First-principles data

Compound	Space group	Theory	Result	experiment
Al2AgOCl5	Pbca	r²SCAN	distance to the convex hull 4 meV/atom; cohesive energy 3.98 eV/atom; calculated density 2.59 g/cm3	-
RbNb2PSe10	Pc	r2SCAN+rVV10	distance to the convex hull 2 meV/atom; cohesive energy 3.90 eV/atom; calculated density 4.83 g/cm3	-
LiAsTeO6	P-31c	r²SCAN	distance to the convex hull 0.0 meV/atom; cohesive energy 4.01 eV/atom; calculated density 5.05 g/cm3; spin-orbit-corrected formation energy per atom -1.366 eV/atom	-
C8H10CdClN5O2S2	P21	r2SCAN+rVV10	distance to the convex hull 170 meV/atom; cohesive energy 4.57 eV/atom; calculated density 2.23 g/cm3	-
C10H10N2O3	P-1	r2SCAN+rVV10	distance to the convex hull 137 meV/atom; cohesive energy 5.09 eV/atom; calculated density 1.63 g/cm3	-
TiHfCl6	P-31c	r2SCAN+U+rVV10	distance to the convex hull 0.0 meV/atom; calculated density 3.64 g/cm3; spin-orbit-corrected formation energy per atom -2.020 eV/atom	-
BeAg2GeO4	I-4	r²SCAN	distance to the convex hull 19 meV/atom; cohesive energy 4.57 eV/atom; calculated density 6.37 g/cm3	-
KNbV2O8	Pnma	r²SCAN	distance to the convex hull 0.0 meV/atom; cohesive energy 5.93 eV/atom; calculated density 3.30 g/cm3	-
ScHgNaCl6	P-31c	r2SCAN+rVV10	distance to the convex hull 20 meV/atom; cohesive energy 3.41 eV/atom; calculated density 3.54 g/cm3; spin-orbit-corrected formation energy per atom -1.853 eV/atom	-
BaNb2O6	Pmma	r²SCAN	distance to the convex hull 36 meV/atom; cohesive energy 6.63 eV/atom; calculated density 5.48 g/cm3	BaNb2O6 (orthorhombic): density 5.44 g/cm³ (298 K)
SnLiKS2	C2/m	r2SCAN+rVV10	distance to the convex hull 34 meV/atom; cohesive energy 3.52 eV/atom; calculated density 2.95 g/cm3; spin-orbit-corrected formation energy per atom -1.089 eV/atom	-
Ca2SrBaTe4	P2/m	r2SCAN+rVV10	distance to the convex hull 22 meV/atom; cohesive energy 4.31 eV/atom; calculated density 4.71 g/cm3; spin-orbit-corrected formation energy per atom -1.971 eV/atom	-
Zn4B6O12S	I-43m	r²SCAN	distance to the convex hull 0.0 meV/atom; cohesive energy 5.74 eV/atom; calculated density 4.13 g/cm3	-
Pt4CaP6	C2/c	r²SCAN	distance to the convex hull 0.0 meV/atom; cohesive energy 5.04 eV/atom; calculated density 8.89 g/cm3; spin-orbit-corrected formation energy per atom -0.922 eV/atom	-
C12H10N2O4S	P-1	r2SCAN+rVV10	distance to the convex hull 361 meV/atom; cohesive energy 4.97 eV/atom; calculated density 1.63 g/cm3	-
C12H8MnN2Se3Sn	P-1	r2SCAN+rVV10	distance to the convex hull 157 meV/atom; cohesive energy 5.13 eV/atom; calculated density 2.58 g/cm3; spin-orbit-corrected formation energy per atom -0.096 eV/atom	-
C18H12CoN2S2	P21/c	r2SCAN+rVV10	distance to the convex hull 190 meV/atom; cohesive energy 5.35 eV/atom; calculated density 1.85 g/cm3	-
Co2KCsCl8	P-1	r2SCAN+U+rVV10	distance to the convex hull 82 meV/atom; calculated density 2.68 g/cm3	-
MoW3Te6Se2	P-6m2	r2SCAN+rVV10	distance to the convex hull 59 meV/atom; cohesive energy 4.53 eV/atom; calculated density 8.94 g/cm3; spin-orbit-corrected formation energy per atom -0.205 eV/atom	-
Fe7Ca2O11	C2/m	r²SCAN	distance to the convex hull 30 meV/atom; cohesive energy 5.32 eV/atom; calculated density 5.13 g/cm3	-
LuLiK2Sb2	Ibam	r2SCAN+rVV10	distance to the convex hull 11 meV/atom; cohesive energy 3.12 eV/atom; calculated density 4.18 g/cm3; spin-orbit-corrected formation energy per atom -0.847 eV/atom	-
bismuth tungstate (Bi2WO6)	C2/m	r²SCAN	distance to the convex hull 22 meV/atom; cohesive energy 5.11 eV/atom; calculated density 9.31 g/cm3; spin-orbit-corrected formation energy per atom -1.704 eV/atom	Bi2WO6 (Pca21): density 9.5 g/cm³, formation enthalpy -1441 kJ/mol (oxide-melt solution calorimetry)
InCa3N3	Cmcm	r²SCAN	distance to the convex hull 57 meV/atom; cohesive energy 4.04 eV/atom; calculated density 3.85 g/cm3	-
BiCs3O3	P213	r2SCAN+rVV10	distance to the convex hull 0.0 meV/atom; cohesive energy 3.46 eV/atom; calculated density 5.73 g/cm3; spin-orbit-corrected formation energy per atom -1.505 eV/atom	-